First-principles data

- CaF2-type cobalt disilicide, -1% uniaxial strain along [110]: r²SCAN minimum optical phonon frequency ω<sub>min</sub> at the Γ point (imaginary modes negative) 334.8 1/cm, total EPC strength λ 0.386, electron mean free path λ (300 K) 11.15 nm
- monoclinic CuLaSe<sub>2</sub> (space group P2<sub>1</sub>/c): r²SCAN volume 23.4 Å^3/atom; vs lab value: volume 23.06 Å³/atom (diffraction)
- orthorhombic CoFeB<sub>2</sub> (space group Amm2): WC net magnetization 0.16 Bohr magnetons per atom
- orthorhombic ThAl<sub>2</sub>CaO<sub>6</sub> (space group Pmc2<sub>1</sub>): r²SCAN G 119 GPa, E 296 GPa
- cubic PbPd<sub>2</sub>Er (space group Fm-3m): r²SCAN volume 19.6 Å^3/atom
- 1T-SnSSe, 2D sheet, 5 layers: PET-OMat-S+D3(BJ) (machine-learned potential) energy of cleavage 0.36 J/m²
- tetragonal Ga<sub>2</sub>Pt<sub>4</sub>Li (space group P4<sub>2</sub>/mnm): r²SCAN net magnetization 0.00 Bohr magnetons per atom
- cubic silver trifluoride (AgF<sub>3</sub>) (space group Fd-3m): r²SCAN mass density 3.25 g/cm^3, energy relative to competing phases 39 meV/atom, cohesive energy (E<sub>coh</sub>) 2.50 eV atom⁻¹, D(E<sub>F</sub>) 0.37 per eV per atom
- tetragonal Pt<sub>2</sub>CoCr (space group P4/mmm): r²SCAN E<sub>f</sub> -0.28 eV atom⁻¹
- tetragonal TiCuLi<sub>3</sub>Se<sub>4</sub> (space group P-42m), temperature: 600, doping: 21: a constant relaxation time in r2SCAN Seebeck coefficient at 600 K and an electron concentration of 10²¹ cm⁻³ in the constant relaxation time approximation -124 uV/K, S (p-type, 10²¹ cm⁻³, 600 K, constant τ) 134 uV/K
- MgCo6Si5Ge (space group P-6m2): LDA mean density of states in a window of roughly ±0.4 eV centred on E<sub>F</sub> 0.498 states/eV per atom
- zinc-blende SiGe: HSE06 calculated electronic band gap 1.11 eV; vs lab value: Si0.5Ge0.5 (alloy, amorphous): optical gap 1.45 eV (film, hydrogenated a-Si,Ge:H, about 50 at.% Ge, glow discharge, Tauc plot)
- orthorhombic Al<sub>4</sub>NiLa (space group Cmcm): PBE volume 18.6 Å^3/atom
- CuI with 10^18.5 lithium dopant atoms per cubic centimetre, synthesized at 250 °C with the anion share set to 0.6: VASP (PBEsol with hybrid band edges) log10 of the p-type carrier density in 1/cm³ 18.59, acceptor level E<sub>A</sub> 0.150 eV, log10 of the solubility limit in cm⁻³ 21.27, μ − μ<sub>sat</sub> -0.288 eV
- rhombohedral ScTlTe<sub>2</sub> (space group R-3m): r2SCAN+rVV10 (remark: without LO-TO splitting) top zone-centre optical mode 237 1/cm
- rhombohedral Ga<sub>3</sub>Sr<sub>3</sub>Si<sub>2</sub>GeH<sub>3</sub> (space group R3): LDA (remark: doubtful: the gap is so narrow that the bands may be inverted) electron band mass 0.29 m_0
- monoclinic In<sub>2</sub>Mn<sub>3</sub>TeO<sub>12</sub> (space group C2): r²SCAN volume 10.8 Å^3/atom
- LiAuCl2 (space group R-3m): r²SCAN net magnetization 0.00 Bohr magnetons per atom
- monoclinic Sn<sub>2</sub>ZrHfS<sub>8</sub> (space group C2/m): PBEsol (remark: doubtful: the gap is so narrow that the bands may be inverted) reciprocal of the direction-averaged inverse hole effective mass 0.639 m_0
- GaP doped to 10^16.4 cm⁻³ with beryllium, grown at 725 °C in 10^−1.5 bar of hydrogen with the anion chemical potential a fraction 0 of the way from the anion-poor to the anion-rich limit, and subsequently annealed at 375 °C: VASP (PBEsol with hybrid band edges) log10 of the p-type carrier density in 1/cm³ 16.39, μ − μ<sub>sat</sub> -0.800 eV
- trigonal Al<sub>2</sub>SrSi<sub>2</sub> (space group P-3m1), neutral Al antisite on the Si site (Al<sub>Si</sub>), 30-atom cell, from the pure elements: PBEsol defect formation energy 1.30 eV
- monoclinic thallium trichloride (TlCl<sub>3</sub>) (space group C2/m): r2SCAN+rVV10 net magnetization 0.00 Bohr magnetons per atom
- trigonal Sn<sub>2</sub>CaGe<sub>2</sub> (space group P-3m1): MACE-MPA-0 (machine-learned potential) minimum optical phonon frequency ω<sub>min</sub> at the Γ point (imaginary modes negative) 56.99 1/cm
- Sr3(AsO4)2 (space group R-3m): PBE net magnetization 0.00 Bohr magnetons per atom